DFT results

Sr₂Mn(BO₃)₂ (#12) by r2SCAN+U shifted to the HSE06 gap -> RI at 589 nm (13° from the c axis) 1.74, refractive index n_b at 589 nm 1.79, refractive index for 589 nm light polarised at an angle of 16° to the a-axis 1.81
Mo2Mn2FeCoGa2 (P-4m2) by PET-OMat-S (machine-learned potential) -> formation enthalpy -0.07 eV per atom
AlB2-type hafnium diboride (0001) surface (#191), slab: large by r2SCAN meta-GGA -> r²SCAN adsorption energy of Cl -3.02 eV
film of Ti₅Si₄ (001) on K₂PdCl₄ (001) by r2SCAN+rVV10 (remark: this method failed a lab check: work of separation) -> separation work 2.00 J m⁻²
Zr₂Fe₇ (#12) by r2SCAN meta-GGA -> electric field gradient V_zz at Zr 5.11 ×10²¹ V/m², η of the EFG at Zr 0.12, Zr quadrupolar coupling constant C_Q (absolute value) 21.7 MHz, frequency of the uppermost Zr NQR line 6.50 MHz
AgAuZn₂ (#8) by r2SCAN meta-GGA -> plasma frequency 8.25 eV, RMS Fermi velocity 13.4 ×10⁵ m/s, interconnect figure of merit ρλ 9.91 ×10⁻¹⁶ Ω m², smallest principal plasma frequency 7.59 eV, maximum plasma energy ħω_p 8.61 eV, resistivity × MFP along the best axis 9.32 ×10⁻¹⁶ Ω m²
ScPdCu (#107) by r2SCAN meta-GGA -> perceptual lightness L* 66, CIE 1976 a* coordinate -1, b* (CIELAB color) -6, C*_ab 6
BaGe₅ (#74) by r2SCAN meta-GGA -> number of electrons in occupied 5p states per Ba atom 6.0, occupied Ba 5p band centre relative to E_F -14.35 eV, number of electrons in occupied 4s states per Ge atom 1.5, occupied Ge 4s band centre relative to E_F -8.30 eV, number of electrons in occupied 4p states per Ge atom 2.7, occupied Ge 4p band centre relative to E_F -3.58 eV
TmPO4 (I41/amd) by MS2 -> formation enthalpy -3.13 eV per atom; vs observed: formation enthalpy = -1965 kJ/mol (powder, 298.15 K, oxide-melt solution calorimetry)
W7Mo (R-3m) by r2SCAN meta-GGA -> volume-normalized absorption cross section of a small nanosphere in water (400–700 nm) 10 μm²/μm³, volume-normalized absorption cross section of a small nanosphere in water (700–1350 nm) 5.5 μm²/μm³
tetragonal bismuth oxychloride (#129), N replacing O by HSE06 hybrid DFT -> (3+/2+) CTL above the VBM 1.10 eV, (3+/2+) CTL below the CBM 2.48 eV
Ta₂FeCoIr₂Zn₂ (#115) by r2SCAN meta-GGA -> distance between the nearest cobalt and zinc atoms 2.63 Å, distance between the nearest iridium and zinc atoms 2.63 Å, distance between the nearest tantalum and iron atoms 2.63 Å, distance between the nearest tantalum and iridium atoms 2.63 Å
LaNi₂ (#191) by r2SCAN meta-GGA -> electric field gradient V_zz at La -8.11 ×10²¹ V/m², η of the EFG at La 0.00, La quadrupolar coupling constant C_Q (absolute value) 40.4 MHz, frequency of the uppermost La NQR line 8.66 MHz, electric field gradient V_zz at Ni -1.20 ×10²¹ V/m², η of the EFG at Ni 0.00
CePd2Al2 (P4/nmm) by r2SCAN meta-GGA -> density of states at the Fermi level 0.73 per eV per atom
Ba₂Zn₂P₂O (#12) by r2SCAN + SOC (remark: The undoped crystal's own electrons and holes change the coefficient by 10 μV/K or more up to 10¹⁸ per cm³ at 900 K, and the second set's often at heavier doping and lower temperature too. Those values hang on the gap, and on giving electrons and holes the same relaxation time. r2SCAN usually makes a gap too narrow. HSE06 gives these bands a gap of 1.61 eV) -> largest principal value of the undoped σ/τ tensor at 600 K 0.00012 ×10¹⁸ per Ω m s, largest principal value of the undoped σ/τ tensor at 900 K 0.012 ×10¹⁸ per Ω m s, undoped conductivity-to-relaxation-time ratio in the second most conductive principal direction at 600 K 3.5e-05 ×10¹⁸ per Ω m s, undoped conductivity-to-relaxation-time ratio in the second most conductive principal direction at 900 K 0.0031 ×10¹⁸ per Ω m s, relaxation-time-normalized conductivity at 600 K (undoped, third-highest principal value) 2.5e-05 ×10¹⁸ per Ω m s, relaxation-time-normalized conductivity at 900 K (undoped, third-highest principal value) 0.0021 ×10¹⁸ per Ω m s
SeS (selenium monosulfide) (#5) by r2SCAN and r2SCAN+rVV10 -> low-frequency dielectric constant 6.5